First-principles data

Crystal & Symmetry & System & Functional & Result & observed \\
\hline
C30H48O & P1 & - & HSE06 hybrid DFT & computed least direct gap 5.20 eV; computed band gap with spin-orbit coupling 5.06 eV & - \\
Cu5Au2Zn2 & C2 & - & r2SCAN meta-GGA & states at Fermi level with spin-orbit coupling 0.26 per eV per atom & - \\
Hg4SSe2Te & R3m & - & AM05 & volume 29.8 Å³/atom & - \\
WO3 & Pm-3m & holes & HSE06 + spin-orbit coupling & Seebeck coefficient at 300 K (doping 1e+18 per cm³) 765 μV/K; Seebeck coefficient at 300 K (doping 1e+19 per cm³) 566 μV/K; Seebeck coefficient at 300 K (doping 1e+20 per cm³) 368 μV/K; Seebeck coefficient at 300 K (doping 1e+21 per cm³) 170 μV/K & - \\
Cs2Zn4V4O15 & C2/c & - & r2SCAN meta-GGA & electrons per atom (filled shells, O 2p) 5.0; band centre from the valence band top (filled shells, O 2p) -2.10 eV & - \\
SrLaAu2P2 & P-3m1 & -2.4% uniaxial strain along [11-20] & HSE06 hybrid DFT & density of states within about 0.2 eV of the Fermi level 0.299 states/eV per atom; energy relative to the unstrained cell 5.885 meV/atom; uniaxial stress, positive in tension -3.358 GPa & - \\
Y3AuO6 & C2/m & - & r2SCAN meta-GGA & bulk modulus 152 GPa & - \\
K2(ClF4)(HF2) & P-1 & - & r2SCAN meta-GGA & mean Bader basin volume (K) 19.4 Å³; mean Bader basin volume (H) 0.9 Å³; mean Bader basin volume (Cl) 15.4 Å³; mean Bader basin volume (F) 15.6 Å³ & - \\
NbNiAs & P-62m & - & MACE-MPA-0 (machine-learned potential) & shear modulus (Hill average) 64.43 GPa; Young's modulus (Hill average) 175.0 GPa; elastic constant C11 284.6 GPa; elastic constant C12 162.7 GPa; elastic constant C13 176.3 GPa; elastic constant C33 250.9 GPa & - \\
CdZnSe2 & Cm & - & HSE06 + spin-orbit coupling & undoped Seebeck coefficient (best conducting, 900 K) -643 μV/K; undoped Seebeck coefficient (second, 900 K) -735 μV/K; undoped Seebeck coefficient (third, 900 K) -744 μV/K & - \\
HfRh2Al5 & I4/mmm & - & r2SCAN meta-GGA & mean Bader charge (Hf) 0.82 e; mean Bader charge (Rh) -2.65 e; mean Bader charge (Al) 0.89 e & - \\
In0.125Al0.875P0.6875Sb0.3125/Ge heterojunction, (110) orientation, at the in-plane lattice constant of AlAs0.875Sb0.125 & - & - & HSE06 + spin-orbit coupling & hole barrier from the first layer into the second -0.883 eV; computed first layer's gap 1.49 eV; computed second layer's gap 0.466 eV & - \\
CsH2F3 & P212121 & - & r2SCAN shifted to the HSE06 gap & onset of direct absorption at 1 per μm 9.66 eV; computed onset above band gap 0.40 eV; onset of direct absorption at 10 per μm 10.36 eV; direct absorption at 589 nm 0.00 per μm; efficiency of an ideal solar cell 0.5 μm thick by direct absorption 0.0 % & - \\
AgSe3 & I4/mmm & - & r2SCAN meta-GGA & computed band gap 0.00 eV & - \\
CsEuHgTe3 & Cmcm & - & r2SCAN+rVV10 & field gradient Vzz (Cs) 2.80 ×10²¹ V/m²; field gradient's asymmetry (Cs) 0.13; quadrupole coupling size (Cs) 0.232 MHz; highest NQR line (Cs) 0.050 MHz; field gradient's asymmetry (Eu) 0.91 & - \\
C10H12N2O8S2 & P-1 & -1% isotropic strain within the (001) plane & rVV10 & volume 10.2 Å³/atom & unstrained C10H12N2O8S2 (P-1): volume = 10.53 Å³/atom (diffraction) \\
CaIn2O4 & Cmcm & +0.5% biaxial strain in the (100) plane & r2SCAN meta-GGA & lowest optical phonon at the zone centre (negative if imaginary) 54.12 cm⁻¹ & - \\
Cu3FeSe4 & P-43m & - & r2SCAN meta-GGA & magnetisation 0.21 T; spin polarisation at Fermi level 94 % & - \\
Sr13Pt2 & P-1 & - & r2SCAN meta-GGA & elastic constant (C45) 0.8 GPa; elastic constant (C46) -1.5 GPa; elastic constant (C56) 0.6 GPa & - \\
W3B2 & Cmmm & - & r2SCAN meta-GGA & shear modulus 204 GPa; Young's modulus 513 GPa & - \\
Ni21Ge2B6 & Fm-3m & - & r2SCAN meta-GGA & magnetisation 0.055 T; spin polarisation at Fermi level -16 % & - \\
CsRb2AuO2 & Pnma & - & r2SCAN+rVV10 & energy above hull 0.0 meV/atom; cohesive energy 3.16 eV/atom; density 5.83 g/cm³; formation energy with spin-orbit coupling -1.164 eV/atom & - \\
Na4RuN3 & Cc & - & r2SCAN shifted to the HSE06 gap & computed onset above band gap 0.06 eV; onset of direct absorption at 10 per μm 1.82 eV; direct absorption at 589 nm 2.6 per μm; efficiency of an ideal solar cell 0.5 μm thick by direct absorption 17.9 % & - \\
Cs2CaPuI6 & Fm-3m & - & r2SCAN+rVV10 & computed band gap 0.41 eV & - \\